{"compound": "FeCo5Pd", "space_group": "R3m", "method": "PBEsol+DMFT", "electronic heat capacity coefficient γ [mJ/(mol K²)]": 104.09}
{"compound": "YFe2Ge2", "space_group": "I4/mmm", "system": "under biaxial strain of +0.75% in the (001) plane", "method": "PBEsol+DMFT", "electronic heat capacity coefficient γ [mJ/(mol K²)]": 19.400, "experiment": "unstrained YFe2Ge2 (I4/mmm): Sommerfeld coefficient = 100 mJ/(mol K²) (roughly)"}
{"compound": "LaRuSi", "space_group": "P4/nmm", "method": "PBEsol+DMFT", "electronic heat capacity coefficient γ [mJ/(mol K²)]": 5.250}
{"compound": "Y2Pd2Au", "space_group": "P4/mbm", "system": "(100) surface, 3.7 Å film", "method": "PBEsol+DMFT", "electronic heat capacity coefficient γ [mJ/(mol K²)]": 10.850}
{"compound": "MoNi3Co2", "space_group": "P-6m2", "method": "PBEsol+DMFT", "electronic heat capacity coefficient γ [mJ/(mol K²)]": 84.84}
{"compound": "ZrV2", "space_group": "P6/mmm", "method": "PBEsol+DMFT", "electronic heat capacity coefficient γ [mJ/(mol K²)]": 15.384, "experiment": "ZrV2 (cubic C15 Laves, Fd-3m): Sommerfeld coefficient = 69 mJ/(mol K²) (retained cubic phase, separated from mixed-phase samples, heat pulse calorimetry)"}
{"compound": "CaMgTi4O8", "space_group": "Amm2", "method": "PBEsol+DMFT", "electronic heat capacity coefficient γ [mJ/(mol K²)]": 25.23}
{"compound": "SrRh2B2", "space_group": "Fddd", "method": "PBEsol+DMFT", "electronic heat capacity coefficient γ [mJ/(mol K²)]": 2.275}
{"compound": "Fe4CoSb4", "space_group": "I4/m", "method": "PBEsol+DMFT", "electronic heat capacity coefficient γ [mJ/(mol K²)]": 131.22}
{"compound": "WMoGeSi3", "space_group": "P4/mmm", "method": "PBEsol+DMFT", "electronic heat capacity coefficient γ [mJ/(mol K²)]": 0.984}
{"compound": "Nb2VCN2", "space_group": "Amm2", "method": "PBEsol+DMFT", "electronic heat capacity coefficient γ [mJ/(mol K²)]": 8.508}
{"compound": "Nb2CoIr", "space_group": "Pmn21", "method": "PBEsol+DMFT", "electronic heat capacity coefficient γ [mJ/(mol K²)]": 5.900}
{"compound": "VMo2", "space_group": "I4/mmm", "method": "PBEsol+DMFT", "electronic heat capacity coefficient γ [mJ/(mol K²)]": 4.215}
{"compound": "MnGa2Al6", "space_group": "P-6", "method": "PBEsol+DMFT", "electronic heat capacity coefficient γ [mJ/(mol K²)]": 9.441}
{"compound": "AuNiSb", "space_group": "F-43m", "method": "PBEsol+DMFT", "electronic heat capacity coefficient γ [mJ/(mol K²)]": 4.539}
{"compound": "Nb3Se2", "space_group": "I4/mmm", "system": "under biaxial strain of +1% in the (001) plane", "method": "PBEsol+DMFT", "electronic heat capacity coefficient γ [mJ/(mol K²)]": 5.015}
{"compound": "NbNiCo4", "space_group": "F-43m", "method": "PBEsol+DMFT", "electronic heat capacity coefficient γ [mJ/(mol K²)]": 70.56}
{"compound": "Hf2NbCN2", "space_group": "Imm2", "method": "PBEsol+DMFT", "electronic heat capacity coefficient γ [mJ/(mol K²)]": 4.650}
{"compound": "Cr2Ir3Pt3", "space_group": "Fmmm", "system": "fixed Cr2Co3Ir3 cell", "method": "PBEsol+DMFT", "electronic heat capacity coefficient γ [mJ/(mol K²)]": 51.152}
{"compound": "Ni7Ge", "space_group": "Fm-3m", "method": "PBEsol+DMFT", "electronic heat capacity coefficient γ [mJ/(mol K²)]": 84.40}
{"compound": "YZrCo3Al", "space_group": "R3m", "method": "PBEsol+DMFT", "electronic heat capacity coefficient γ [mJ/(mol K²)]": 16.122}
{"compound": "Sr2Ni2GaGe", "space_group": "P4mm", "method": "PBEsol+DMFT", "electronic heat capacity coefficient γ [mJ/(mol K²)]": 12.414}
{"compound": "YTi2Ga2", "space_group": "I4/mmm", "system": "(100) surface, d_slab = 6.0 Å", "method": "PBEsol+DMFT", "electronic heat capacity coefficient γ [mJ/(mol K²)]": 31.965}
{"compound": "Pd3Sn", "space_group": "Fm-3m", "method": "PBEsol+DMFT", "electronic heat capacity coefficient γ [mJ/(mol K²)]": 3.404}